Calculated properties

[r2SCAN+rVV10] Na3CuSe2 (P42/mcm): average volume per atom = 24.5 A^3/atom
[rigid-ion Morse (force field)] rhombohedral BaTiO3 (R3m), at 2.5 GPa (remark: doubtful): average volume per atom = 12.6 A^3/atom; vs lab value: BaTiO3 (R3m) at ambient pressure: volume = 12.84 Å³/atom (diffraction)
[r2SCAN] Ba2(NO3)(OH)3 (P-62m): average volume per atom = 13.2 A^3/atom; vs lab value: volume = 13.09 Å³/atom (150 K, diffraction)
[r2SCAN+rVV10] hexagonal CdO (P63/mmc, #194): average volume per atom = 15.2 A^3/atom; vs lab value: CdO (Fm-3m): volume = 12.94 Å³/atom (diffraction)
[r2SCAN] LaB2C6 (P6/mmm): average volume per atom = 12.1 A^3/atom
[r2SCAN] Co3NiB2 (Fmm2): average volume per atom = 8.6 A^3/atom
[r2SCAN] orthorhombic MgGeP2 (Pna21, #33): average volume per atom = 22.1 A^3/atom
[r2SCAN+rVV10] monoclinic Ga2OSe2 (Cm, #8): average volume per atom = 22.0 A^3/atom
[PET-OMAD-S (machine-learned potential)] tetragonal AlLaGe (I41md, #109), +1.2% equibiaxial strain in (001): average volume per atom = 23.3 A^3/atom; vs lab value: unstrained AlLaGe (I41md): volume = 23.23 Å³/atom (diffraction)
[r2SCAN+rVV10] rhombohedral Cu3Rb3As2 (R-3m, #166): average volume per atom = 26.3 A^3/atom
[r2SCANh] tetragonal MnLi2F6 (P42/mnm, #136): average volume per atom = 10.0 A^3/atom; vs lab value: MnLi2F6 (P-3m1): volume = 10.44 Å³/atom (diffraction)
[HSE06] orthorhombic ZnCaK4O4 (I222, #23): average volume per atom = 18.4 A^3/atom
[MACE-MPA-0 (machine-learned potential)] beta-Sn (I41/amd), at 2 GPa: average volume per atom = 27.3 A^3/atom; vs lab value: Sn (I41/amd) at ambient pressure: volume = 27.06 Å³/atom (298 K, diffraction)
[LDA] perovskite-type Rh3LaB: average volume per atom = 14.8 A^3/atom; vs lab value: volume = 15.42 Å³/atom (diffraction)
[r2SCAN+rVV10] orthorhombic SrRbPSe2S2 (Pnma, #62): average volume per atom = 27.7 A^3/atom
[r2SCAN+rVV10] orthorhombic Ni3Hf3Sb4 (Amm2, #38): average volume per atom = 21.1 A^3/atom